DFT results

Co3PtSi8 in #221 by PBEsol -> bulk modulus 180 GPa
antifluorite dimagnesium plumbide by optB86b-vdW -> bulk modulus 37 GPa; vs measured: bulk modulus 38.6 GPa
Sr6CuRu2O12 in #12 by r²SCAN -> bulk modulus 124 GPa
Ir2VAl in #123 by r²SCAN -> bulk modulus 261 GPa
scheelite-type calcium selenate by r2SCAN+rVV10 -> bulk modulus 94 GPa
ZnIn4P4S in #160 by PBEsol -> bulk modulus 67 GPa
YZr5O12 in P1 by r²SCAN -> bulk modulus 197 GPa
AgLiHgSiTe4 in #82 by Hartree-Fock+SOC -> bulk modulus 29 GPa
NbSe2Cl2 in P-1 by r2SCAN+rVV10 -> bulk modulus 30 GPa
Hf3IrZn2 in #164 by r²SCAN -> bulk modulus 153 GPa
B2 IrGa by r²SCAN -> bulk modulus 246 GPa
TiZn in #51 by r²SCAN -> bulk modulus 113 GPa
HgF2 (mercury(II) fluoride) in #225 by r²SCAN -> bulk modulus 105 GPa; vs measured: bulk modulus 94.4 GPa (powder, high-pressure X-ray diffraction)
RuO4 in I-42m by rev-vdW-DF2 -> bulk modulus 12 GPa
Ta5Mn in P4/mmm by r²SCAN -> bulk modulus 215 GPa
TaPt6Sn in P4/mmm by r²SCAN -> bulk modulus 236 GPa
MgMn2(BO3)2 in #148 by r2SCAN+U -> bulk modulus 137 GPa
PdGa5 in I4/mcm by r²SCAN -> bulk modulus 87 GPa
WAs2 (tungsten diarsenide) in #12 by r²SCAN -> bulk modulus 160 GPa
SrIrSn3 in #107 by r²SCAN -> bulk modulus 76 GPa
Sc2Zr7N10 in Cmcm by r²SCAN -> bulk modulus 240 GPa
Ba6Ag5Sn in #71 by r²SCAN -> bulk modulus 25 GPa
SrZnSn in #194 by r²SCAN -> bulk modulus 43 GPa
YNiAl in #189 by r²SCAN -> bulk modulus 99 GPa